Calculated properties

CaSi2 (P63mc, no. 186) was studied in r2SCAN, where its calculated band gap equals 0.00 eV. In experiments on CaSi2 (3-layer polytype, R-3m), the band gap is 0 eV (metallic, no gap).
a P4/mcc TaTe4 (110)/F-43m ZnS (110) stack was studied in r2SCAN+rVV10, where its shortest distance across equals 2.75 Å and its interface dipole equals -1.14 eV.
Within r2SCAN+rVV10 with HSE06 band edges, substitutional O on the F site in Sn3F8 (P21/c, no. 14) (4e Wyckoff site, (x, y, z) = (0.31, 0.04, 0.14)) is found to have a transition level above valence band (0/-1) of 1.92 eV and a transition level below conduction band (0/-1) of 2.58 eV.
Within r2SCAN, the (100) surface of Ti3Pt (Pm-3n) is found to have a surface energy of 2.24 J/m².
Within B3LYP, Mg2BO3F (R-3c, no. 167) is found to have a calculated band gap of 6.44 eV.
Within r2SCAN+U, MgNi2O4 (C2/m, no. 12) is found to have an elastic constant (C46) of 29.4 GPa.
Ti8C3N (P63mc, no. 186) was studied in r2SCAN, where its field gradient Vzz (C) equals -0.73 ×10²¹ V/m², its field gradient's asymmetry (C) equals 0.58, its field gradient Vzz (N) equals -0.59 ×10²¹ V/m², its field gradient's asymmetry (N) equals 0.00, its quadrupole coupling size (N) equals 0.290 MHz and its highest NQR line (N) equals 0.218 MHz.
Within r2SCAN with spin–orbit coupling, Sc2ZrFe (Imm2, no. 44) is found to have an orbital moments (spins along a, Zr) of -0.006 μB.
Within r2SCAN+rVV10, vacancy-ordered double perovskite Cs2PdI6 is found to have a mean phonon frequency of 78 cm-1, a Debye temperature of the mean phonon frequency of 150 K, a widest phonon gap of 52 cm-1, a zero point energy of 14.5 meV/atom and an isochoric specific heat at 298 K of 0.195 J/(g K).
CaLaAu4 (I-4m2, no. 119) was studied in r2SCAN, where its formation energy equals -0.77 eV per atom.
Within HSE06, In4Se3 (Pnnm) is found to have a formation energy of -0.51 eV per atom.
Within r2SCAN with HSE06 band edges, Eu on La's site in LaTaO4 (Cmc21) (remark: The perfect crystal gains by a distortion that a defect or a carrier set off in another calculation, so it is probably unstable at 0 K, and these numbers are for the undistorted form) is found to have a unpaired electrons (charge 0) of 6 and a unpaired electrons (charge -1) of 7.
Within r2SCAN, ScZrZn2 (P4/mmm, no. 123) is found to have an interband ε2 (3 eV) of 14 and an interband ε2 (5 eV) of 6.1.
YSn2 (Cmcm, no. 63) (ε_biax = -1.2% in the (001) plane) was studied in PET-MAD-S 1.6 (machine-learned potential), where its volume equals 25.9 Å³ per atom.
C4H14CdCl4N2 (P21/c, no. 14) was studied in r2SCAN+rVV10, where its field gradient Vzz (N) equals 1.36 ×10²¹ V/m², its field gradient's asymmetry (N) equals 0.62, its quadrupole coupling size (N) equals 0.674 MHz, its highest NQR line (N) equals 0.610 MHz, its field gradient Vzz (Cd) equals -10.8 ×10²¹ V/m² and its field gradient's asymmetry (Cd) equals 0.18.
Ba4SrFeTa2O12 (Cm, no. 8) was studied in r2SCAN+U, where its density equals 6.87 g/cm³.
BaCdF4 (Cmc21, no. 36) (at the lattice parameters of BaMgF4) was studied in PBEsol, where its lowest optical phonon at the zone centre (negative if imaginary) equals 44.96 cm⁻¹, its mean electronic relative permittivity equals 2.722 and its long-wavelength refractive index (mean over directions) equals 1.650.
Within r2SCAN with spin–orbit coupling, PbMgF6 (R-3) is found to have a valence spin splitting of 0.00 meV, a valence spin splitting coefficient α of 0.00 eV Å, a conduction spin splitting of 0.00 meV and a conduction spin splitting coefficient α of 0.00 eV Å.
Within SCAN+rVV10, Ag3PS4 (I-42m, no. 121) (ε_biax = -1% in the (001) plane) is found to have an energy relative to the unstrained cell of 0.584 meV/atom and a mean in-plane stress, positive in tension of -0.395 GPa.
Pd5SnSi(112) (P4/mmm, no. 123) was studied in r2SCAN, where its surface energy equals 1.46 J/m².
Within r2SCAN, Cm(OH)2Cl (P21/m) is found to have a hole mass (at 2° from a) of 7.0 m_e and a hole mass (along b) of 8.3 m_e.
Within HSE06, SrCa(CO3)2 (Pmc21, no. 26) is found to have a calculated least direct gap of 6.85 eV.
A Co interstitial in melt-quenched amorphous Si3N4 was studied in HSE06 (remark: this method failed its lab check in oxides; a learned potential made the glass), where its standard deviation over sites of the transition level above valence band (+2/+1) equals 0.38 eV and its standard deviation over sites of the transition level above valence band (+1/0) equals 0.37 eV.
Within r2SCAN, RhPtZn (Cm, no. 8) is found to have a reflectance (450 nm) of 61 %, a reflectance (550 nm) of 67 %, a reflectance (633 nm) of 69 % and a reflectance (650 nm) of 70 %.